| compound | symmetry | experiment | functional | E_f [eV/atom] |
|---|---|---|---|---|
| AuFHg2Se2 | C2 | - | r2SCAN+D4 | -0.54 |
| BaNb7O9 | P4/mmm | - | DFT-PBE | -2.28 |
| In4LaPt | P4/mmm | - | DFT (r2SCAN) | -0.57 |
| KNdPdO3 | C2/m | - | DFT-PBE | -1.92 |
| AlW3 | P4/mmm | - | DFT-PBE | 0.14 |
| NNbO | Pca21 | - | optB86b-vdW | -1.90 |
| Ir6TmW | Fm-3m | - | DFT (r2SCAN) | -0.51 |
| AuBr4K | I4/mcm | AuBr4K (P21/c): formation enthalpy = -486.1 kJ/mol, or -0.8397 eV/atom (isoperibol solution calorimetry) | r2SCAN+rVV10 | -0.79 |
| rock-salt PbSe | Fm-3m | formation enthalpy = -102.9 kJ/mol, or -0.5332 eV/atom (298 K) | SCAN | -0.57 |
| H2La3Si3 | Cmcm | - | r2SCAN+rVV10 | -0.83 |
| Ba2I6Pb | Immm | - | r2SCAN+rVV10 | -1.57 |
| Cu2P4Ti3 | P-3m1 | - | DFT (r2SCAN) | -0.89 |
| dolomite-type B2BaO6Sn | - | - | r2SCANh | -2.62 |
| BiCu2S4Y | P2/m | - | DFT (r2SCAN) | -0.95 |
| CoLiPd2 | Fm-3m | - | DFT (r2SCAN) | -0.19 |
| InPd2SbZr2 | I-42d | - | vdW-DF3-opt2 | -0.73 |
| B3KN6Sr4 | Im-3m | - | DFT (r2SCAN) | -1.16 |
| IKZn | P4/nmm | - | hybrid DFT (HSE06) | -0.64 |
| 1T-NiTe2 | P-3m1 | formation enthalpy = -21 kcal/mol, or -0.304 eV/atom (298 K) | DFT-PBE | -0.22 |
| BeHF | P-1 | - | r2SCAN+rVV10 | -1.77 |
| Sr4AlIn3Sn4 | P3m1 | - | PET-MAD-S 1.6 (machine-learned potential) | -0.60 |
| AlGaO3 | R3m | - | RPBE | -2.22 |
| BBiHf | P-3m1 | - | r2SCAN+rVV10 | -0.61 |
| VMoP2 | P63/mmc | - | DFT (r2SCAN) | -0.82 |